Calculated properties

Crystal; Space group; Method; Bulk modulus B [GPa]; expt.
Sc2Se3; P-31c; r2SCAN; 54; -
Cu2ZnSiTe2S2; Fmm2; r2SCAN; 67; -
Rb2U3O8(IO3)4; P-1; r2SCAN; 22; -
AgBiZnF6; P-31c; r2SCAN; 47; -
SrIn2SnO6; R-3; r2SCAN; 97; -
C14 SrMg2; P6_3/mmc; r2SCAN; 27; -
Rb2AsF5; I4mm; PBEsol; 18; -
PdRuF6; R-3; r2SCAN; 37; -
B2 RuSi; -; PBEsol; 278; -
La9Ce3N13; R3; r2SCAN; 106; -
Rb2SrCeO4; P2/m; r2SCAN; 70; -
YCu4Si2; Cmmm; r2SCAN; 131; -
Nb3Cu2N; P4_132; r2SCAN; 215; -
C2H6O2; P212121; r²SCAN+rVV10; 13; -
Mn4Pd5Pt; C2/m; r2SCAN; 155; -
Li3AcBi2; P-3m1; PBEsol; 38; -
SrHg2F8; I422; r2SCAN; 32; -
Sr3Ga2N4; Pnna; r2SCAN; 89; -
Ag2PdF4; I4/mmm; r2SCAN; 48; -
CoH; Fm-3m; r2SCAN; 167; -
InSn3Te4; P4/mmm; r²SCAN+rVV10; 46; -
CoNi3Cu2In2; Fmmm; PBEsol; 163; -
Y3Pd2Al; P4/mmm; r2SCAN; 82; -
Lu3BiO6; R-3; r2SCAN; 150; -
Sr2Ag4Zn3In; P-4m2; r2SCAN; 57; -
Hf2NiCu3In2; P3m1; r2SCAN; 139; -
Ca2LaAu3; Cmmm; r2SCAN; 61; -
xenotime-type LuPO4; -; vdW-DF3-opt2; 157; bulk modulus 184 GPa (powder, high-pressure X-ray diffraction)
Yb2IrGe2; C2/m; r2SCAN; 86; -
Ag3Mn(PO4)2; P-1; r²SCAN+U; 94; -
Cu16Zn7CrSn8S32; C2; r2SCAN; 76; -
Ba3Nb16O23; Cmmm; r2SCAN; 195; -